Calculated properties

Q: What does r²SCAN give for Sc3Zr (Imm2)?
A: The optical dielectric constant (real part, 633 nm) is 1.4 and the dielectric loss factor ε″ at 633 nm wavelength is 24.

Task: estimate the r²SCAN result for GaNiV2 (P4/mmm, tetragonal).
Answer: mean Bader effective charge QB of V 0.66 e, mean Bader effective charge QB of Ni -0.84 e and mean Bader effective charge QB of Ga -0.47 e

Task: estimate the r2SCAN+rVV10 result for MoN(10-10) deposited on NdS(100).
Answer: work of separation 1.90 J/m2 and smallest cross-interface atomic separation 2.53 Å

Q: What does r²SCAN give for NaNb3O8 (Pmmn)?
A: The bulk modulus K is 68 GPa.

Task: estimate the r2SCAN shifted to the HSE06 gap result for BaO7Pa2Rb2 (I4/mmm, tetragonal).
Answer: absorption threshold for vertical transitions at α = 1 μm⁻¹ 5.44 eV, calculated onset–gap separation (E_onset − E_gap) 0.45 eV, absorption threshold for vertical transitions at α = 10 μm⁻¹ 5.98 eV, direct absorption coefficient at 589 nm 0.00 per μm and maximum theoretical PV efficiency for a 0.5-micrometer-thick absorber (direct absorption only) 0.0 %

Task: estimate the HSE06 result for BaLaPtTe3 (Cmcm).
Answer: calculated Eg^SOC 0.00 eV

Task: estimate the HSE06 result for KNbO3 (potassium niobate) (P4mm, tetragonal).
Answer: ΔHf -2.59 eV per atom
As measured, KNbO3 (orthorhombic perovskite, Amm2) has a formation enthalpy of -1336 kJ/mol, or -2.769 eV/atom (powder, 298 K, oxide melt solution calorimetry with thermochemical cycle).

Q: What does r2SCAN+rVV10 give for Cl4KMgRb (I4mm, tetragonal)?
A: The ΔE_hull is 11 meV atom⁻¹, the cohesive energy (E_coh) is 3.55 eV per atom and the crystal density is 2.52 g cm⁻³.

Q: What does r2SCAN + spin-orbit coupling give for hole-type charge carriers in BCuSe2 (C2/m, monoclinic) (remark: The undoped crystal's own electrons and holes change the coefficient by 10 μV/K or more up to 10²¹ per cm³ at 300 K, up to 10²¹ at 600 K and up to 10²¹ at 900 K, and the second set's often at heavier doping and lower temperature too. Those values hang on the overlap, and on giving electrons and holes the same relaxation time. r2SCAN can close a real gap)?
A: The peak τ-scaled power factor σS²/τ at 300 K is 2.7 ×10¹⁰ W/(m K² s), the peak τ-scaled power factor σS²/τ at 600 K is 7.6 ×10¹⁰ W/(m K² s) and the peak τ-scaled power factor σS²/τ at 900 K is 10 ×10¹⁰ W/(m K² s).

Task: estimate the r²SCAN result for Au5Bi2Ge2 (C2/m, monoclinic).
Answer: nearest-neighbour Au–Ge distance 2.53 Å, nearest-neighbour Au–Bi distance 2.83 Å and nearest-neighbour Au–Au distance 2.88 Å

Task: estimate the B3PW91 result for chalcopyrite magnesium silicon arsenide (I-42d, tetragonal) (+3% biaxial strain parallel to (001), zero out-of-plane strain).
Answer: calculated lowest direct band-gap energy E_dir 2.212 eV, energy relative to the unstrained structure 18.26 meV atom⁻¹ and mean in-plane stress σ∥ (positive = tensile) 3.965 GPa
When unstrained MgSiAs2 (I-42d) is measured, the band gap is 1.83 eV.

Task: estimate the LDA result for Br4Cl2Ge3 (P-3m1, trigonal) (+3.6% biaxial strain parallel to (0001), zero out-of-plane strain).
Answer: harmonic average of the effective mass of holes over crystal directions 1.413 m0

Task: estimate the r2SCAN with HSE06 band edges result for the oxygen self-interstitial (O_{i}) in ordered Ga1.75Al0.25O3 (P-1, triclinic) (remark: further charges may be stable).
Answer: photoluminescence linewidth at 300 K for recombination of a valence-band hole with the defect in charge state -2 0.72 eV

Q: What does r²SCAN give for FeRh2Pt8 (C2/m)?
A: The ΔHf is -0.12 eV per atom.

Task: estimate the r2SCAN+rVV10 with HSE06 band edges result for triclinic HfZrO4(001) [baddeleyite (001)] with a cubic HfO2(110) overlayer.
Answer: valence band offset ΔEv (positive if lower in HfZrO4) 0.171 eV and conduction band offset ΔEc (positive if lower in HfZrO4) 0.235 eV

Task: estimate the r2SCAN+U shifted to the HSE06 gap result for Fe2TiO5 (ferric titanate) (C2/c, monoclinic).
Answer: absorption threshold for vertical transitions at α = 1 μm⁻¹ 3.47 eV, calculated onset–gap separation (E_onset − E_gap) 0.05 eV, absorption threshold for vertical transitions at α = 10 μm⁻¹ 3.76 eV, direct absorption coefficient at 589 nm 0.00 per μm and maximum theoretical PV efficiency for a 0.5-micrometer-thick absorber (direct absorption only) 1.3 %

Task: estimate the HSE06 result for nitrogen on the oxygen site next to aluminum on the gallium site (N_{O}–Al_{Ga}) in InGaZnO4 (IGZO) (P2/m, monoclinic) (ordered alloy structure) (remark: Al_Ga–N_O(+4) has rearranged away from the named sites; Al_Ga–N_O(+4) may not be converged; N_O(+4) may not be converged).
Answer: pairing energy ((Al_{Ga}–N_{O})^{4+} formed from Al_{Ga}^{0} + N_{O}^{4+}, positive means attraction) 0.01 eV

Task: estimate the r2SCAN+U result for BaCo2(AsO4)2 (BCAO) (P-1, triclinic).
Answer: Néel point 4.8 K, TMF 9.4 K, asymptotic Curie temperature -10 K, energy width of the spin-wave spectrum 2.1 meV, spin-wave velocity along the fastest direction 0.95 km s⁻¹ and minimum magnon velocity v_min 0.27 km s⁻¹
When BaCo2(AsO4)2 (R-3) is measured, the Néel temperature is 5.4 K (from the magnetic susceptibility, on a powder) and the Curie-Weiss temperature is 35 K (single crystal, in the basal plane, Curie-Weiss fit above 150 K).

Q: What does r²SCAN give for CuGaPdZn (F-43m, cubic)?
A: The optical dielectric constant (real part, 633 nm) is -9.3 and the dielectric loss factor ε″ at 633 nm wavelength is 1.6.

Task: estimate the r²SCAN result for MnCoPtAl (F-43m).
Answer: G-modulus 88.7 GPa, Young's modulus 230 GPa, Poisson ratio (ν) 0.29, crystal density 10.5 g cm⁻³, hydrostatic bulk modulus 186 GPa and universal anisotropy 1.1

Q: What does SevenNet-0 (machine-learned potential) give for ordered Zn0.8Hg0.2O (I4/m, tetragonal)?
A: The lowest optical phonon frequency at Γ (imaginary shown as negative) is -88.60 1/cm.

Task: estimate the r2SCAN+U+rVV10 result for V2MoO7 (P4mm).
Answer: maximum on-site magnetic moment 0.68 Bohr magnetons, magnetization 0.00 T and FM stabilisation energy against the most favourable competing order -26 meV per magnetic atom

Task: estimate the r2SCAN with HSE06 band edges result for an oxygen vacancy (V_{O}) in ZnTa2O6 (zinc tantalate) (Pbcn, orthorhombic) (Wyckoff position 8d at (0.22, 0.46, 0.57)) (remark: further charges may be stable).
Answer: transition level (2+/0) above Ev 3.54 eV and transition level (2+/0) below Ec 1.11 eV

Task: estimate the HSE06 result for nitrogen on the oxygen site (N_{O}) in Ca2GeO4 (calcium orthogermanate) (Pnma, orthorhombic) (4c position, (x, y, z) = (0.41, 0.25, 0.26)).
Answer: zero-phonon line (ZPL) for hole capture at q = -1 2.83 eV, Franck-Condon shift dFC for capture of a hole by a center of charge -1 1.09 eV, average phonon energy for hole capture in charge state -1 60 meV, lower-bound Huang-Rhys factor for capture of a hole by the defect with charge -1 18.2, classical barrier for nonradiative hole capture in charge state -1 0.69 eV and peak photon energy emitted if hole capture by the -1 charge state is radiative 1.74 eV